Simulation summary

DFT (r2SCAN) predicts that NaCuMnSe2S (Cmcm) has a Vzz(Na) of 0.16 ×10²¹ V/m², a η of the EFG at Na of 0.93, a size of the Na NMR quadrupolar coupling CQ of 0.413 MHz, a highest ν_NQR(Na) of 0.235 MHz, a Vzz(Cu) of -0.44 ×10²¹ V/m² and a η of the EFG at Cu of 0.53.

In the lab, MgS (Fm-3m) shows a volume of 17.61 Å³/atom (diffraction). SCAN+rVV10 gives MgS (Pmmn, No. 59) a volume per atom of 24.0 Å^3/atom.

r2SCAN + spin-orbit coupling predicts that holes in CsPrS2 (R-3m, No. 166) has a Seebeck coefficient (1e+18 cm⁻³ doping, 900 K) of 797 uV/K, a Seebeck coefficient (1e+19 cm⁻³ doping, 900 K) of 599 uV/K, a Seebeck coefficient (1e+20 cm⁻³ doping, 900 K) of 403 uV/K and a Seebeck coefficient (1e+21 cm⁻³ doping, 900 K) of 224 uV/K.

r2SCAN+U gives MgNiW2O8 (P1, No. 1) (at T = 600 K) a 50% thermal conductivity accumulation frequency at 100 nm grain size of 68 cm^-1 and a 90% thermal conductivity accumulation frequency at 100 nm grain size of 308 cm^-1.

When AgGaGeS4 (orthorhombic, Fdd2) is measured, the density is 3.9726 g/cm³ (X-ray density). DFT (r2SCAN) gives AgGaGeS4 (P1) a G of 16.7 GPa, a Young modulus of 43.2 GPa, a Poisson ratio (ν) of 0.29, a calculated density of 3.90 g/cc, a B of 33.7 GPa and an elastic anisotropy index Aᵁ of 0.91.

DFT (r2SCAN) predicts that ordered Hf2In0.5Ga0.5P (P-6m2, No. 187) has a bandgap calculated with spin–orbit coupling (SOC) of 0.00 eV.

r2SCAN+SOC gives Pd2AgCu3 (P4/mmm) a mean density of states in a window of roughly ±0.2 eV centred on EF of 0.233 states/eV per atom.

DFT (r2SCAN) predicts that Nd2Ni2In (P4/mbm, No. 127) has a calculated density of 8.04 g/cc, an energy relative to competing phases of 25 meV atom⁻¹ and an electronic density of states at the Fermi level N(EF) of 0.64 per eV per atom.

r2SCAN+rVV10 gives SrAgBi (P63/mmc, No. 194) a calculated bandgap energy of 0.00 eV.

DFT (r2SCAN) predicts that FrAsTeO6 (P312) has a Vzz(Te) of 3.98 ×10²¹ V/m², a η of the EFG at Te of 0.00, a Vzz(O) of 11.8 ×10²¹ V/m², a η of the EFG at O of 0.96, a size of the O NMR quadrupolar coupling CQ of 7.29 MHz and a highest ν_NQR(O) of 1.94 MHz.

r2SCAN+rVV10 gives Cs3Y2Br9 (R-3c) a max. phonon frequency of 245 cm^-1, a maximum ωLO(Γ) of 245 cm^-1, a mean phonon frequency of 91 cm^-1, a Debye temperature θD from the average phonon frequency of 175 K, a largest frequency gap in the phonon band structure of 19 cm^-1 and a zero-point energy of 17.0 meV atom⁻¹.

r2SCAN + spin-orbit coupling gives mobile electrons in Ba2CaUO6 (P21/c, No. 14) (remark: The undoped crystal's own electrons and holes change the coefficient by 10 μV/K or more up to 10¹⁸ per cm³ at 900 K, and the second set's often at heavier doping and lower temperature too. Those values hang on the gap, and on giving electrons and holes the same relaxation time. r2SCAN usually makes a gap too narrow. HSE06 gives these bands a gap of 3.81 eV; The electrons are so heavy that they may hop rather than move in bands, which the calculation assumes) a Seebeck coefficient (1e+18 cm⁻³ doping, 600 K) of -815 uV/K, a Seebeck coefficient (1e+19 cm⁻³ doping, 600 K) of -616 uV/K, a Seebeck coefficient (1e+20 cm⁻³ doping, 600 K) of -417 uV/K and a Seebeck coefficient (1e+21 cm⁻³ doping, 600 K) of -212 uV/K.

hybrid DFT (HSE06) predicts that a (10-10)-oriented surface of Ce2N2Se (P-3m1, No. 164) (a half-occupied layer of Se termination above CeN, from the bulk band edges) has a surface electron affinity (EA) of 3.80 eV.

r2SCAN+rVV10 gives the fluorite CaF2(110)/orthorhombic SrRuO3(100) interface (remark: this method missed its lab check) a total (electronic + ionic) out-of-plane dielectric constant of the film of 6.98.

DFT (r2SCAN) gives La2IrAgAl (P21/m, No. 11) a plasma energy ħω_p of 2.80 eV, an rms electron group velocity at EF of 3.18 ×10⁵ m/s, a bulk resistivity × electron mean free path of 22.0 ×10⁻¹⁶ Ω m², a minimum plasma frequency of 2.38 eV, a maximum plasma frequency of 3.33 eV and a ρλ along the most favorable axis of 16.3 ×10⁻¹⁶ Ω m².

r2SCAN+rVV10 gives Y4SnTe2Se (P2/m, No. 10) (remark: metallic, and in good metals electrons carry most of the heat) a K/G of 1.69, a speed of longitudinal sound waves of 4.47 km s⁻¹, a transverse elastic wave velocity vt of 2.57 km s⁻¹, an average sound velocity of 2.86 km s⁻¹, a Debye temperature (ΘD) of 280 K and a minimum phonon thermal conductivity of 0.58 W/(m·K).

DFT (r2SCAN) gives Ca2Pd3Sn5 (Cmc21, No. 36) a density of states at the Fermi level with spin-orbit coupling of 0.29 per eV per atom.

DFT (r2SCAN) gives La2TeO6 (P212121, No. 19) an elastic stiffness C44 of 40.2 GPa, an elastic stiffness C55 of 51.0 GPa and an elastic stiffness C66 of 60.6 GPa.

r2SCAN+rVV10 predicts that the cubic TiN(100)/cubic ScNiSb(100) interface (remark: this method failed a lab check: work of separation) has a work per unit area to separate the interface into two free surfaces of 1.76 J/m^2.

As measured, CaWO4 (I41/a) has a volume of 13.03 Å³/atom (diffraction). PET-OMAD-S (machine-learned potential) predicts that scheelite CaWO4 has a volume per atom of 12.8 Å^3/atom.

DFT (r2SCAN) predicts that TaCo2Al5 (I4/mmm, No. 139) has a bulk modulus K of 162 GPa.

DFT (r2SCAN) predicts that CrFe4Pd15 (P4/mmm, No. 123) has a plasma energy ħω_p of 4.33 eV, an rms electron group velocity at EF of 3.97 ×10⁵ m/s, a bulk resistivity × electron mean free path of 14.5 ×10⁻¹⁶ Ω m², a minimum plasma frequency of 3.95 eV, a maximum plasma frequency of 4.50 eV and a ρλ along the most favorable axis of 12.7 ×10⁻¹⁶ Ω m².

r2SCAN+U gives GdNiB5O10 (P21/c, No. 14) an energy separation between the spin-up and spin-down valence band maxima of 0.17 eV and an onset of opposite-spin states above the bottom of the conduction band of 0.71 eV.

r2SCAN+rVV10 with HSE06 band edges predicts that cubic LaRh2(110) on cubic NbRuSb(110) (remark: this method failed a lab check: a barrier's change between two metals on one substrate) has an Ec − EF at the interface of 0.48 eV and an EF − Ev at the interface of 0.51 eV.

DFT (LDA) gives MgYZnGe2 (P3m1, No. 156) a formation energy from the elements of -0.42 eV atom⁻¹.

r2SCAN+D4 gives a (11-20)-oriented surface of ordered Ga0.5Al0.5As0.5Sb0.5 (R3m, No. 160) (6.3-Å-thick slab) a surface electron affinity (EA) of 4.78 eV.

DFT (PBEsol) predicts that K2CaZn2Te4 (C2/m, No. 12) (remark: without LO-TO splitting) has a highest Γ-point phonon frequency of 216 cm^-1.

hybrid DFT (HSE06) gives LiPuSbS4 (Imma, No. 74) a calculated minimum direct band gap of 0.87 eV.

DFT (LDA) gives BaCuIn (P-6m2, No. 187) a bulk modulus K of 45 GPa.

r2SCAN+rVV10 predicts that Au3In2Bi2 (C2/m, No. 12) has an average Au Bader charge of -0.66 e, an average In Bader charge of 0.57 e and an average Bi Bader charge of 0.42 e.

DFT (r2SCAN) gives Zr3Ir (Cmcm, No. 63) a formation energy from the elements of -0.53 eV atom⁻¹.

DFT (r2SCAN) gives Ca3MoO6 (R-3, No. 148) (remark: without LO-TO splitting) a highest Γ-point phonon frequency of 778 cm^-1.